Calculated properties

orthorhombic Fe4 Mn1 O10 Sr5 (space group No. 69) by DFT-HSE06 → size of the largest magnetic moment inside any manganese atomic sphere 3.94 μB, size of the largest magnetic moment inside any iron atomic sphere 3.42 μB
rhombohedral O12 P3 W2 (space group No. 148) by DFT-HSE06 → size of the largest magnetic moment inside any tungsten atomic sphere 0.95 μB
CaFeO2Br (space group C2/m) by DFT-HSE06 → size of the largest magnetic moment inside any iron atomic sphere 3.87 μB, size of the largest magnetic moment inside any oxygen atomic sphere 0.11 μB
monoclinic Ir1 Ni1 O6 Tl2 (space group No. 12) by DFT-HSE06 → size of the largest magnetic moment inside any nickel atomic sphere 1.71 μB, size of the largest magnetic moment inside any iridium atomic sphere 0.47 μB, size of the largest magnetic moment inside any oxygen atomic sphere 0.11 μB
rhombohedral Br1 H1 Pa1 S1 (space group No. 160) by DFT-HSE06 → size of the largest magnetic moment inside any protactinium atomic sphere 0.76 μB
triclinic Br8 Fe2 Rb1 Sn1 (space group No. 1) by DFT-HSE06 → size of the largest magnetic moment inside any iron atomic sphere 3.92 μB, size of the largest magnetic moment inside any bromine atomic sphere 0.14 μB
monoclinic Ag3 Br2 F6 Ir1 (space group No. 12) by DFT-HSE06 → size of the largest magnetic moment inside any iridium atomic sphere 0.84 μB, size of the largest magnetic moment inside any fluorine atomic sphere 0.13 μB
monoclinic I6 Mn1 V1 (space group No. 12) by DFT-HSE06 → size of the largest magnetic moment inside any manganese atomic sphere 4.40 μB, size of the largest magnetic moment inside any vanadium atomic sphere 1.98 μB, size of the largest magnetic moment inside any iodine atomic sphere 0.10 μB
hexagonal B3 Ba1 F12 (space group No. 176) by DFT-HSE06 → size of the largest magnetic moment inside any fluorine atomic sphere 0.15 μB
Na2PbNiF6 (space group C2/m) by DFT-HSE06 → size of the largest magnetic moment inside any nickel atomic sphere 1.76 μB
triclinic C1 Fe1 Li2 O7 P1 (space group No. 2) by DFT-HSE06 → size of the largest magnetic moment inside any iron atomic sphere 4.04 μB
monoclinic Co2 O10 P3 (space group No. 11) by DFT-HSE06 → size of the largest magnetic moment inside any cobalt atomic sphere 2.90 μB, size of the largest magnetic moment inside any oxygen atomic sphere 0.10 μB
monoclinic Ce3 N6 Nd2 Pr1 (space group No. 12) by DFT-HSE06 (remark: 4f moments left out) → size of the largest magnetic moment inside any cerium atomic sphere 0.77 μB
chromium jarosite (KCr$_{3}$(SO$_{4}$)$_{2}$(OH)$_{6}$) by DFT-HSE06 → size of the largest magnetic moment inside any chromium atomic sphere 2.46 μB; vs experimental value: ordered moment 1.1 μB (jarosite, for Cr)
Ni2Rh3O8 (space group C2/m) by DFT-HSE06 → size of the largest magnetic moment inside any nickel atomic sphere 1.67 μB, size of the largest magnetic moment inside any rhodium atomic sphere 0.55 μB, size of the largest magnetic moment inside any oxygen atomic sphere 0.45 μB
rhombohedral F12 Fr2 Mo3 Tl1 (space group No. 166) by DFT-HSE06 → size of the largest magnetic moment inside any molybdenum atomic sphere 1.70 μB
monoclinic Cs1 O1 Se2 U1 (space group No. 11) by DFT-HSE06 → size of the largest magnetic moment inside any uranium atomic sphere 0.82 μB
rhombohedral Co1 Cu2 S8 Ti3 (space group No. 166) by DFT-HSE06 → size of the largest magnetic moment inside any cobalt atomic sphere 0.87 μB, size of the largest magnetic moment inside any titanium atomic sphere 0.14 μB
triclinic Cu1 F6 Se1 (space group No. 2) by DFT-HSE06 → size of the largest magnetic moment inside any copper atomic sphere 0.83 μB
monoclinic Cl2 Cs2 F4 U1 (space group No. 12) by DFT-HSE06 → size of the largest magnetic moment inside any uranium atomic sphere 1.63 μB
tetragonal F4 Fe1 Rb1 (space group No. 123) by DFT-HSE06 → size of the largest magnetic moment inside any iron atomic sphere 4.07 μB, size of the largest magnetic moment inside any fluorine atomic sphere 0.11 μB
triclinic Ni(NH$_{2}$SO$_{3}$)$_{2}$·4H$_{2}$O (space group No. 2) by DFT-HSE06 → size of the largest magnetic moment inside any nickel atomic sphere 1.73 μB
monoclinic Co1 F5 La1 (space group No. 15) by DFT-HSE06 → size of the largest magnetic moment inside any cobalt atomic sphere 2.63 μB
monoclinic Br4 K1 O1 Re1 (space group No. 12) by DFT-HSE06 → size of the largest magnetic moment inside any rhenium atomic sphere 0.84 μB
trigonal Ac1 Fe1 Ir1 O6 (space group No. 149) by DFT-HSE06 → size of the largest magnetic moment inside any iron atomic sphere 4.01 μB, size of the largest magnetic moment inside any iridium atomic sphere 1.23 μB
trigonal Ca1 Fe1 O6 Pu1 (space group No. 163) by DFT-HSE06 → size of the largest magnetic moment inside any iron atomic sphere 4.01 μB, size of the largest magnetic moment inside any plutonium atomic sphere 1.30 μB
monoclinic Ca1 Fe1 Ge2 O6 (space group No. 15) by DFT-HSE06 → size of the largest magnetic moment inside any iron atomic sphere 3.49 μB; vs experimental value: ordered moment 4.4 μB (for Fe, 4 K, neutron powder diffraction)
cubic Ag1 Cl6 Fr2 Yb1 (space group No. 225) by DFT-HSE06 → size of the largest magnetic moment inside any ytterbium atomic sphere 0.98 μB
monoclinic Cl7 Tl3 V1 (space group No. 8) by DFT-HSE06 → size of the largest magnetic moment inside any vanadium atomic sphere 0.99 μB
AgMo2O2(PO4)(P2O7) (space group P21/c) by DFT-HSE06 → size of the largest magnetic moment inside any molybdenum atomic sphere 0.42 μB
NiPO4 (space group Pnma) by DFT-HSE06 → size of the largest magnetic moment inside any nickel atomic sphere 1.06 μB
orthorhombic Ba1 O3 U1 (space group No. 74) by DFT-HSE06 → size of the largest magnetic moment inside any uranium atomic sphere 1.67 μB